Computed values

DFT-PBEsol gives orthorhombic InTaO<sub>4</sub> (space group Cmmm, no. 65) a volume of 12.4 Å^3/atom. Experiment gives InTaO4 (P2/c) a volume of 11.98 Å³/atom (diffraction).